DFT results

Within DFT-r2SCAN, Ti2Pt2GeSi [Pm] is found to have a bulk-to-shear modulus ratio of 2.40, a longitudinal elastic wave velocity (vl) of 5.34 km s⁻¹, a transverse sound velocity of 2.76 km s⁻¹, an average elastic wave velocity vm of 3.09 km s⁻¹, a TD of 357 K and a glass limit of κ_lat of 0.91 W/(m·K).
Within r²SCAN+rVV10, orthorhombic Sb2Se3 [Pnma] is found to have a bulk-to-shear modulus ratio of 1.93, a longitudinal elastic wave velocity (vl) of 2.48 km s⁻¹, a transverse sound velocity of 1.37 km s⁻¹, an average elastic wave velocity vm of 1.53 km s⁻¹, a TD of 147 K and a glass limit of κ_lat of 0.30 W/(m·K). Experiment gives it a Debye temperature of 177.1 K (calorimetric, PPMS relaxation calorimetry).
Within DFT-r2SCAN, Y3Pt12Sb [P4/mmm] (remark: metallic, and in good metals electrons carry most of the heat) is found to have a bulk-to-shear modulus ratio of 2.90, a longitudinal elastic wave velocity (vl) of 4.11 km s⁻¹, a transverse sound velocity of 2.00 km s⁻¹, an average elastic wave velocity vm of 2.24 km s⁻¹, a TD of 260 K and a glass limit of κ_lat of 0.68 W/(m·K).
W2Mn3Co [R-3m] was studied in DFT-r2SCAN (remark: metallic, and in good metals electrons carry most of the heat), where its bulk-to-shear modulus ratio equals 1.42, its longitudinal elastic wave velocity (vl) equals 5.52 km s⁻¹, its transverse sound velocity equals 3.33 km s⁻¹, its average elastic wave velocity vm equals 3.68 km s⁻¹, its TD equals 469 K and its glass limit of κ_lat equals 1.2 W/(m·K).
Within DFT-r2SCAN, Ni2RhPt [I-4m2] (remark: metallic, and in good metals electrons carry most of the heat) is found to have a bulk-to-shear modulus ratio of 2.39, a longitudinal elastic wave velocity (vl) of 5.22 km s⁻¹, a transverse sound velocity of 2.70 km s⁻¹, an average elastic wave velocity vm of 3.03 km s⁻¹, a TD of 385 K and a glass limit of κ_lat of 1.1 W/(m·K).
Within DFT-r2SCAN, ordered ScIn0.8Ga0.2 [P4/mmm] (remark: metallic, and in good metals electrons carry most of the heat) is found to have a bulk-to-shear modulus ratio of 1.78, a longitudinal elastic wave velocity (vl) of 4.72 km s⁻¹, a transverse sound velocity of 2.67 km s⁻¹, an average elastic wave velocity vm of 2.97 km s⁻¹, a TD of 318 K and a glass limit of κ_lat of 0.72 W/(m·K).
EuIr2Ge2 [I4/mmm] was studied in DFT-r2SCAN (remark: metallic, and in good metals electrons carry most of the heat), where its bulk-to-shear modulus ratio equals 1.56, its longitudinal elastic wave velocity (vl) equals 4.33 km s⁻¹, its transverse sound velocity equals 2.55 km s⁻¹, its average elastic wave velocity vm equals 2.82 km s⁻¹, its TD equals 319 K and its glass limit of κ_lat equals 0.75 W/(m·K).
SrAgIn2 [Cmcm] was studied in DFT-r2SCAN (remark: metallic, and in good metals electrons carry most of the heat), where its bulk-to-shear modulus ratio equals 1.91, its longitudinal elastic wave velocity (vl) equals 3.45 km s⁻¹, its transverse sound velocity equals 1.92 km s⁻¹, its average elastic wave velocity vm equals 2.14 km s⁻¹, its TD equals 215 K and its glass limit of κ_lat equals 0.46 W/(m·K).